Computed values

We ran r2SCAN+rVV10 with HSE06 band edges on the point defect Sc(Li) in ScLiCs2Cl6 (space group R-3m, no. 166) (remark: further charges may be stable) and found that its ZPL energy for hole capture by the +1 charge state is 3.32 eV and its avg. phonon energy (h⁺ capture at q = +1) is 37 meV.
We ran r²SCAN on Cu3Ge (space group I4/mmm, no. 139) and found that its net spin moment is 0.0 μB/atom.
When the (110) face of NiSi2 (space group Fm-3m, no. 225) (NiSi2 termination above NiSi2) is calculated with r²SCAN, the E_surf is 1.2 J/m^2.
When TiMn7Ca4Sr4O24 (space group Cm, no. 8) is calculated with r2SCAN+U, the minimum Mn–O interatomic distance is 1.85 angstrom, the minimum Ti–O interatomic distance is 1.91 angstrom, the minimum Ca–O interatomic distance is 2.37 angstrom and the minimum Sr–O interatomic distance is 2.45 angstrom.
When CoTa2 (space group I4/mcm, no. 140) is calculated with r²SCAN, the average volume per atom is 15 Å^3/atom. In the lab, it shows a volume of 15.49 Å³/atom (diffraction).
When hcp Ru (space group P63/mmc, no. 194) (-1.6% biaxial strain in the (0001) plane) is calculated with r²SCAN, the lowest ω_opt(Γ) (< 0 if imaginary) is 197.7 1/cm.
When AcBeGeH (space group P3m1) is calculated with r2SCAN+SOC, the spin-splitting energy ΔE (VB) is 2 meV, the spin-splitting coefficient αVB is 0.12 eV Å and the spin-orbit-induced spin splitting in the conduction band is 120 meV.
We ran GGA-PBEsol on ZnNi6Mn (space group P4/mmm, no. 123) and found that its resistivity ρ at 300 K is 7 μΩ·cm.
We ran HSE on Ca3SeTe2 (space group Immm, no. 71) (remark: without LO-TO splitting) and found that its maximum zone-center phonon frequency (no LO-TO splitting) is 194 1/cm.
When the point defect F(Te) in NbAu3Te4 (space group P-43m, no. 215) is calculated with r2SCAN+rVV10 with HSE06 band edges, the (+1/0) defect level above the top of the valence band is 0.92 eV, the (+1/0) defect level below the bottom of the conduction band is 0.65 eV, the (0/-1) defect level above the top of the valence band is 1.10 eV and the (0/-1) defect level below the bottom of the conduction band is 0.47 eV.
When WTi7N8 (space group Fm-3m, no. 225) is calculated with r²SCAN, the imaginary part of the interband dielectric function at 0.5 eV is 139, the imaginary part of the interband dielectric function at 0.75 eV is 39, the imaginary part of the interband dielectric function at 1 eV is 17, the imaginary part of the interband dielectric function at 1.25 eV is 11, the imaginary part of the interband dielectric function at 1.5 eV is 7.3 and the imaginary part of the interband dielectric function at 2 eV is 3.0.
When Al4Au4La (space group P42/nmc, no. 137) is calculated with r²SCAN, the imaginary part of the interband dielectric function at 3 eV is 12 and the imaginary part of the interband dielectric function at 5 eV is 5.5.
When InAu11Ba (space group C2/m, no. 12) is calculated with r²SCAN, the number of electrons in occupied 5p states per In atom is 2.6 and the occupied In 5p band centre relative to EF is -3.97 eV.
When Ag8Zn2Ga (space group C2/m) is calculated with r²SCAN, the imaginary part of the interband dielectric function at 0.5 eV is 100, the imaginary part of the interband dielectric function at 0.75 eV is 53, the imaginary part of the interband dielectric function at 1 eV is 28, the imaginary part of the interband dielectric function at 1.25 eV is 14, the imaginary part of the interband dielectric function at 1.5 eV is 8.3 and the imaginary part of the interband dielectric function at 2 eV is 6.0.
When a neutral Ta vacancy in sigma-Ta2Al (space group P42/mnm) (site 8j at 0.18 0.18 0.25, Ta-rich) is calculated with r²SCAN, the unrelaxed defect formation energy is 3.35 eV and the variation of the total magnetic moment is 0.0 Bohr magnetons.
When Ag2O3 (space group Fdd2) is calculated with r²SCAN, the bandgap pressure coefficient αP is 5.7 meV/GPa, the computed dE_g/d ln V is -0.48 eV, the computed direct-gap volume deformation potential aV is -0.01 eV and the bulk modulus is 84.3 GPa.
When AlNaCs2Cl6 (space group Fm-3m, no. 225) is calculated with r2SCAN+rVV10, the E_hull is 0.0 meV atom⁻¹, the cohesive energy Ec is 3.63 eV/atom and the mass per unit volume is 3.32 g/cc.
When SnHfSr3O7 (space group I4mm, no. 107) is calculated with G0W0+BSE, the refractive index at λ = 589 nm from the Bethe–Salpeter equation is 2.030.
We ran r²SCAN on InCmS3 (space group Pmc21, no. 26) and found that its E_hull is 19 meV atom⁻¹, its cohesive energy Ec is 4.51 eV/atom, its mass per unit volume is 6.51 g/cc, its net magnetisation is 0.00 μB per formula unit and its formation energy with SOC is -1.489 eV/atom.
When the point defect S(N) in Sm2O2CN2 (space group P-3m1, no. 164) (in the growth that favours it most) is calculated with r2SCAN with HSE06 band edges (remark: further charges may be stable), the defect formation enthalpy with the Fermi energy at midgap is 4.16 eV.
When In0.6875Ga0.3125As0.125P0.875/AlAs1−xPx (x = 0.5), strained to Al0.5625Ga0.4375As (001) is calculated with HSE06+SOC, the CBM of AlAs0.5P0.5 relative to In0.6875Ga0.3125As0.125P0.875 is 0.002 eV, the VBM of In0.6875Ga0.3125As0.125P0.875 relative to AlAs0.5P0.5 is 0.403 eV, the computed bandgap of In0.6875Ga0.3125As0.125P0.875 is 1.504 eV and the computed bandgap of AlAs0.5P0.5 is 1.909 eV.
We ran r2SCAN+rVV10 on TlGeIBr2 (space group Cm) and found that its hole effective mass at 21 degrees from the crystallographic c direction is 0.088 mₑ and its mh* perpendicular to that direction is 0.17 mₑ.
We ran r2SCAN+rVV10 on SrK6I8 (space group Fm-3m, no. 225) and found that its E_hull is 9 meV atom⁻¹, its cohesive energy Ec is 3.01 eV/atom, its mass per unit volume is 3.26 g/cc and its formation energy with SOC is -1.723 eV/atom.
We ran r²SCAN on Sr2Pd3O8 (space group R-3m) and found that its vibrational free energy F_vib at T = 50 K is 67 meV atom⁻¹, its vibrational free energy F_vib at T = 100 K is 66 meV atom⁻¹, its vibrational free energy F_vib at T = 200 K is 58 meV atom⁻¹, its vibrational free energy F_vib at T = 298 K is 42 meV atom⁻¹, its vibrational free energy F_vib at T = 600 K is -41 meV atom⁻¹ and its vibrational free energy F_vib at T = 1000 K is -207 meV atom⁻¹.
We ran HSE06+SOC on n-type carriers in Bi4CaO9 (space group P2/c, no. 13) and found that its 300 K Seebeck coefficient when doped to 1e+18 carriers per cubic centimeter is -532 μV/K, its 300 K Seebeck coefficient when doped to 1e+19 carriers per cubic centimeter is -334 μV/K, its 300 K Seebeck coefficient when doped to 1e+20 carriers per cubic centimeter is -149 μV/K and its 300 K Seebeck coefficient when doped to 1e+21 carriers per cubic centimeter is -54 μV/K.
When Pd4LaBa5 (space group C2/m, no. 12) is calculated with r²SCAN, the number of electrons in occupied 5p states per Ba atom is 6.0, the occupied Ba 5p band centre relative to EF is -14.22 eV, the number of electrons in occupied 5d states per La atom is 2.0, the occupied La 5d band centre relative to EF is -2.20 eV, the number of electrons in occupied 4f states per La atom is 0.2 and the occupied La 4f band centre relative to EF is -2.26 eV.
When ZnCuZr2 (space group P4/mmm, no. 123) (on the lattice of Zr2AuZn) is calculated with SevenNet-0 (machine-learned potential) (remark: without LO-TO splitting), the maximum zone-center phonon frequency (no LO-TO splitting) is 128 1/cm.
We ran r2SCAN+rVV10 on the neutral point defect V(O) (site 3 of 3) in NbFeSr2O6 (space group P21/c, no. 14) (40-atom cell) (remark: not the ground state) and found that its net μ_spin per cell is 18 Bohr magnetons and its highest spin moment of any atom is 3.954 Bohr magnetons.
We ran r²SCAN on Pt5PdRh4 (space group P4/mmm, no. 123) and found that its ρ × λ (worst axis) is 9.72 ×10⁻¹⁶ Ω m² and its spin polarization of the current is -2 %.
We ran GGA-PBEsol on ZrLi4S4 (space group I-42m, no. 121) and found that its Debye characteristic temperature from elastic data is 298.6 K.
We ran r2SCAN+rVV10 on LuScS2Cl2 (space group Pmm2) and found that its magnitude of CQ(Sc) is 5.73 MHz and its highest Sc NQR frequency is 1.19 MHz.
When Ga2BN2P (space group Imm2, no. 44) (+2% uniaxial strain along [001]) is calculated with GGA-PBEsol, the computed minimum direct energy gap is 1.201 eV.